Values from experiment

B4W (P63/mmc, 20 atoms per cell, diffraction) by measurement -> unit cell volume 148.5 Å³, or 7.42 Å³ per atom
Cs5AsP4Se12 (P42/m, 44 atoms per cell, 100 K, diffraction) by measurement -> unit cell volume 1437 Å³, or 32.66 Å³ per atom
Na2Se (Fm-3m, 12 atoms per cell, diffraction) by measurement -> unit cell volume 317.6 Å³, or 26.47 Å³ per atom
S (Fddd, 128 atoms per cell, 293 K, diffraction) by measurement -> unit cell volume 3347 Å³, or 26.15 Å³ per atom
KLuH8C4O12 (I41/a, Z = 4, 293 K, diffraction) by measurement -> unit cell volume 1145 Å³, or 11.01 Å³ per atom
ZrMo2 (Fd-3m, 24 atoms per cell, diffraction) by measurement -> unit cell volume 430 Å³, or 17.92 Å³ per atom
Zn2TiO4 (spinel, Fd-3m, Z = 8) by measurement -> unit cell volume 608.7 Å³, or 10.87 Å³ per atom
Gd2CoAl4Si2 (I4/mmm, Z = 2, 295 K, powder X-ray diffraction) by measurement -> unit cell volume 327.9 Å³, or 18.22 Å³ per atom
Cs2P3 (Fmmm, 40 atoms per cell, diffraction) by measurement -> unit cell volume 1412 Å³, or 35.29 Å³ per atom
C11F7 (P21/c, 72 atoms per cell, 173 K, diffraction) by measurement -> unit cell volume 797 Å³, or 11.07 Å³ per atom
EuSnP (P4/nmm, Z = 2, diffraction) by measurement -> unit cell volume 160.4 Å³, or 26.73 Å³ per atom
La2Te4O11 (C2/c, Z = 4, diffraction) by measurement -> unit cell volume 1073 Å³, or 15.78 Å³ per atom